How well do first-principles methods describe rock-salt LiF?

Heat capacity at 300 K. Calculations give 43.7 J/(K mol LiF) with PBE, 43.8 J/(K mol LiF) with PBEsol, quasi-harmonic to first order, at constant pressure, 42.8 J/(K mol LiF) with r²SCAN, quasi-harmonic to first order, at constant pressure, with the electrons' part, if any, 42.14 J/(K mol LiF) with PBEsol, 40.88 J/(K mol LiF) with LDA, 42.2 J/(K mol LiF) with r²SCAN+rVV10, quasi-harmonic to first order, at constant pressure, with the electrons' part, if any and 42.96 J/(K mol LiF) with PET-OMAD-S (machine-learned potential). Measurements give 41.6 J/(mol K) (heat capacity, 298 K), 41.9 J/(mol K) (heat capacity, rock-salt, 298 K), 42.02 J/(mol K) (heat capacity, cubic) and 41.9 J/(mol K) (heat capacity, 298.15 K).

Entropy at 300 K. Calculations give 32.42 J/(K mol LiF) with LDA, 37.88 J/(K mol LiF) with PBE, 35.88 J/(K mol LiF) with PET-OMAD-S (machine-learned potential) and 34.98 J/(K mol LiF) with PBEsol. In the lab it is 35.65 J/(mol K) (standard entropy, 298.15 K), 35.88 J/(mol K) (standard entropy, 298 K) and 35.9 J/(mol K) (standard entropy, cubic, 298 K).

Highest zone-center phonon (calculated without LO-TO splitting). Calculations give 272.1 cm⁻¹ with PBE, 287 cm⁻¹ with HSE06, 252.9 cm⁻¹ with PET-OMat-S (machine-learned potential), 284 cm⁻¹ with AM05, 290 cm⁻¹ with PBE0, 314.6 cm⁻¹ with PBEsol, 339 cm⁻¹ with r²SCAN+D3, 302 cm⁻¹ with optB88-vdW, 319 cm⁻¹ with r2SCAN, 345.2 cm⁻¹ with LDA, 331 cm⁻¹ with r²SCAN+rVV10, 234 cm⁻¹ with revPBE, 287.5 cm⁻¹ with PET-OMAD-S (machine-learned potential) and 306 cm⁻¹ with PET-MAD, harmonic, on a structure that the potential relaxed and DFT didn't. Measurements give 305.2 cm⁻¹.

Poisson's ratio. Calculations give 0.2 with r2SCAN, 0.198 with optB86b-vdW, 0.219 with vdW-DF2, 0.201 with r²SCANh, 0.218 with PBE, 0.204 with rev-vdW-DF2, 0.206 with HSEsol, 0.231 with BLYP, 0.211 with LDA, 0.214 with HSE06, 0.194 with vdW-DF-cx, 0.229 with RPBE, 0.213 with PBE0 and 0.209 with PBEsol. In the lab it is 0.225.

LO phonon. Calculations give 666 cm⁻¹ with HSEsol, 638 cm⁻¹ with PBEsol, 668 cm⁻¹ with LDA, 641 cm⁻¹ with B3LYP, 651 cm⁻¹ with PBE0, 663 cm⁻¹ with r²SCAN+D4, 659 cm⁻¹ with r2SCAN, 650 cm⁻¹ with HSE06, 667 cm⁻¹ with r²SCANh, 682 cm⁻¹ with HSE06+D3, 619 cm⁻¹ with PBE, 667 cm⁻¹ with r²SCAN+rVV10, 653 cm⁻¹ with revPBE+D3 and 596 cm⁻¹ with RPBE. In the lab it is 637 cm⁻¹.

C44. Calculations give 60.3 GPa with AM05, 66.1 GPa with PBE0, 62.3 GPa with rev-vdW-DF2, 66.2 GPa with HSE06, 68.15 GPa with LDA, 60.38 GPa with PBE, 66.2 GPa with B3LYP, 60.3 GPa with vdW-DF-cx, 63.6 GPa with revPBE+D3, 67.6 GPa with HSEsol, 61.88 GPa with PBEsol, 69.4 GPa with r²SCAN+D3, 67.3 GPa with r2SCAN and 71.1 GPa with HSE06+D3. Measurements give 62.8 GPa (single crystal, 300 K, adiabatic).